DFT results

Compound	Space group	Theory	Result	measured
LiCoF4	P21/c	HSE06	calculated least direct gap 4.42 eV	-
Cs3RuCl7	P4/mbm	r2SCAN+rVV10	calculated least direct gap 0.45 eV	-
SbI2Cl	Imm2	HSE06	calculated least direct gap 2.52 eV; calculated band gap with spin-orbit coupling 2.09 eV; calculated least direct gap with spin-orbit coupling 2.31 eV	-
KCo2PdBr8	P-1	HSE06	calculated least direct gap 1.17 eV	-
ordered Sr0.5Ca0.5S	Pmmn	HSE06	calculated least direct gap 3.42 eV	-
SrCu7F12	Im-3	HSE06	calculated least direct gap 0.22 eV	-
CuMgBr4	C2/m	HSE06	calculated least direct gap 1.63 eV	-
2H-tin(IV) sulfide	-	HSE06	calculated least direct gap 2.78 eV	smallest direct gap 2.88 eV (optical measurement)
K3Y2UTe6	C2/m	HSE06	calculated least direct gap 1.41 eV	-
Mg4NiO5	C2/m	HSE06	calculated least direct gap 5.72 eV	-
Rb2K2OCl2	I4/mmm	HSE06	calculated least direct gap 2.13 eV; calculated band gap with spin-orbit coupling 2.13 eV	-
C8H20F6N4O6PRh2	P-1	HSE06	calculated least direct gap 1.86 eV	-